Simulation summary

Within r²SCAN, Ba3Fe2InO9 (P-3m1) is found to have a Curie temperature TC of 394 K, a T_ord (mean field) of 532 K, a paramagnetic Curie–Weiss temperature of 532 K and a magnon bandwidth of 137 meV.
Within r²SCAN, O5 Pa1 Rb1 V1 (C2/c) is found to have a Curie temperature TC of 28 K, a T_ord (mean field) of 38 K, a paramagnetic Curie–Weiss temperature of 38 K, a magnon bandwidth of 34 meV, a spin stiffness D of 91 meV Å² and an exchange constant A of 0.27 pJ/m.
Within r²SCAN+U, Cl6 Eu2 K1 (P-31m) is found to have a Curie temperature TC of 11 K, a T_ord (mean field) of 22 K, a paramagnetic Curie–Weiss temperature of 22 K and a magnon bandwidth of 3.5 meV.
Ni7 Rh2 Y3 (R-3m) was studied in r²SCAN, where its Curie temperature TC equals 230 K, its T_ord (mean field) equals 324 K, its paramagnetic Curie–Weiss temperature equals 304 K and its magnon bandwidth equals 642 meV.
Within r²SCAN+U, Cr1 F8 In2 (C2/m) is found to have a Curie temperature TC of 5.9 K, a T_ord (mean field) of 7.7 K, a paramagnetic Curie–Weiss temperature of 7.7 K, a magnon bandwidth of 1.9 meV, a spin stiffness D of 5.5 meV Å² and an exchange constant A of 0.06 pJ/m.
pyrite-type CoTe2 was studied in r²SCAN, where its Curie temperature TC equals 445 K, its T_ord (mean field) equals 522 K, its paramagnetic Curie–Weiss temperature equals 522 K and its magnon bandwidth equals 353 meV. Measurements on CoTe2 (phase not stated) find a Curie-Weiss temperature of -540 K (90 to 723 K).
Within r²SCAN, Fe1 La2 Mg4 Pt1 (Amm2) is found to have a Curie temperature TC of 353 K, a T_ord (mean field) of 485 K, a paramagnetic Curie–Weiss temperature of 485 K and a magnon bandwidth of 175 meV.
K2Mn(PO4)2 (P-3) was studied in r²SCAN+U, where its Curie temperature TC equals 1.6 K, its T_ord (mean field) equals 2.8 K, its paramagnetic Curie–Weiss temperature equals 2.8 K, its magnon bandwidth equals 0.72 meV, its spin stiffness D equals 1.2 meV Å² and its exchange constant A equals 0.01 pJ/m.
Pt1 Rh1 Sn1 Ti1 (I-4m2) was studied in r²SCAN, where its Curie temperature TC equals 116 K, its T_ord (mean field) equals 128 K, its paramagnetic Curie–Weiss temperature equals 96 K and its magnon bandwidth equals 278 meV.
Ba1 Mn1 Rb1 S4 (P2_1/m) was studied in r²SCAN+rVV10, where its Curie temperature TC equals 22 K, its T_ord (mean field) equals 39 K, its paramagnetic Curie–Weiss temperature equals 39 K, its magnon bandwidth equals 24 meV, its spin stiffness D equals 17 meV Å² and its exchange constant A equals 0.07 pJ/m.
Within r²SCAN, Co2 Cr1 Ga1 (P4/mmm) is found to have a Curie temperature TC of 225 K, a T_ord (mean field) of 386 K, a paramagnetic Curie–Weiss temperature of 337 K and a magnon bandwidth of 472 meV. Measurements on Co2 Cr1 Ga1 (L2_1, Fm-3m) find a Curie temperature of 495 K.
F6 Pd1 Sb1 (Fm-3m) was studied in r²SCAN, where its Curie temperature TC equals 419 K, its T_ord (mean field) equals 518 K, its paramagnetic Curie–Weiss temperature equals 518 K and its magnon bandwidth equals 339 meV.
Ag1 F8 Sr1 Zn2 (I-4) was studied in r²SCAN, where its Curie temperature TC equals 1.1 K, its T_ord (mean field) equals 1.3 K, its paramagnetic Curie–Weiss temperature equals 1.3 K, its magnon bandwidth equals 1.0 meV, its spin stiffness D equals 5.7 meV Å² and its exchange constant A equals 0.01 pJ/m.
calcite-type VBO3 (R-3c) was studied in r²SCAN+U, where its Curie temperature TC equals 57 K, its T_ord (mean field) equals 79 K, its paramagnetic Curie–Weiss temperature equals 79 K, its magnon bandwidth equals 43 meV, its spin stiffness D equals 43 meV Å² and its exchange constant A equals 0.77 pJ/m. When VBO3 (R-3c) is measured, the Curie temperature is 32 K (roughly).
Ba1 Co1 Ga2 Zn1 (P4/mmm) was studied in r²SCAN, where its Curie temperature TC equals 190 K, its T_ord (mean field) equals 239 K, its paramagnetic Curie–Weiss temperature equals 239 K and its magnon bandwidth equals 196 meV.
Ac3MnGa2O9 (C2/m) was studied in r²SCAN+U, where its Curie temperature TC equals 18 K, its T_ord (mean field) equals 41 K, its paramagnetic Curie–Weiss temperature equals 41 K, its magnon bandwidth equals 12 meV, its spin stiffness D equals 9.3 meV Å² and its exchange constant A equals 0.08 pJ/m.
Fe4 P2 Ti1 (P4_2/mnm) was studied in r²SCAN, where its Curie temperature TC equals 691 K, its T_ord (mean field) equals 1310 K, its paramagnetic Curie–Weiss temperature equals 1310 K and its magnon bandwidth equals 562 meV.
Br6 Mn1 Na1 Rb2 (Fm-3m) was studied in r²SCAN, where its Curie temperature TC equals 187 K, its T_ord (mean field) equals 234 K, its paramagnetic Curie–Weiss temperature equals 234 K and its magnon bandwidth equals 41 meV.
Ag1 Al3 Zr2 (R-3m) was studied in r²SCAN, where its Curie temperature TC equals 216 K, its T_ord (mean field) equals 419 K, its paramagnetic Curie–Weiss temperature equals 419 K and its magnon bandwidth equals 513 meV.
AgPt2F11 (I4/mcm) was studied in r²SCAN, where its Curie temperature TC equals 101 K, its T_ord (mean field) equals 123 K, its paramagnetic Curie–Weiss temperature equals 123 K and its magnon bandwidth equals 85 meV.
Within r²SCAN+U, F4 In1 Ti1 (C2/c) is found to have a Curie temperature TC of 2.8 K, a T_ord (mean field) of 5.7 K, a paramagnetic Curie–Weiss temperature of 5.7 K and a magnon bandwidth of 5.3 meV.
Within r²SCAN, F6 Ra1 Re1 (R-3m) is found to have a Curie temperature TC of 0.38 K, a T_ord (mean field) of 0.60 K, a paramagnetic Curie–Weiss temperature of 0.60 K, a magnon bandwidth of 0.20 meV, a spin stiffness D of 0.28 meV Å² and an exchange constant A of 0.00 pJ/m.
Within r²SCAN, Fe5 Rh1 Ti6 (Cmmm) is found to have a Curie temperature TC of 557 K, a T_ord (mean field) of 674 K and a paramagnetic Curie–Weiss temperature of 654 K.
Na2 Se6 Ti1 V2 (P-1) was studied in r²SCAN, where its Curie temperature TC equals 236 K, its T_ord (mean field) equals 562 K, its paramagnetic Curie–Weiss temperature equals 562 K, its magnon bandwidth equals 254 meV, its spin stiffness D equals 205 meV Å² and its exchange constant A equals 1.3 pJ/m.